* TiTaSi (#139): DFT-r2SCAN atomic volume 15.6 Å^3/atom
* NiIr4ZnGa2 (#123): DFT-r2SCAN n(Ga 4s) per atom summed over filled states 1.2, Ga 4s-band center vs. EF (occupied states) -8.09 eV, n(Ga 4p) per atom summed over filled states 2.5, Ga 4p-band center vs. EF (occupied states) -4.86 eV
* amorphous Ta78Nb12Hf10 oxide: r2SCAN+rVV10 (remark: a learned potential made the glass; this method failed its lab check; its conductivities tend to be low) κAF(300 K) 0.673 W m⁻¹ K⁻¹, thermal diffusivity (300 K) 0.309 mm²/s
* BiNiO4 (I41md): DFT-HSE06 calculated bandgap 1.00 eV
* Y2Si2O7 (P21/m), electrons: HSE06 + spin-orbit coupling max. power factor/τ (T = 300 K) 3.2 ×10¹⁰ W/(m K² s), max. power factor/τ (T = 600 K) 8.6 ×10¹⁰ W/(m K² s), max. power factor/τ (T = 900 K) 15 ×10¹⁰ W/(m K² s)
* cubic dititanium carbide(1 1 1) slab, top layer a half-occupied layer of C, then 4 Ti: DFT-r2SCAN direction-averaged surface stress (tensile positive) 0.9 N/m
* bcc lithium: DFT-r2SCAN bulk modulus 13 GPa; vs experimental value: bulk modulus 11.6 GPa (experimental value quoted from Kittel's table)
* Tl2HfF6 (#164): DFT-r2SCAN average QTAIM atomic volume of Tl 27.6 Å3, average QTAIM atomic volume of Hf 9.7 Å3, average QTAIM atomic volume of F 15.0 Å3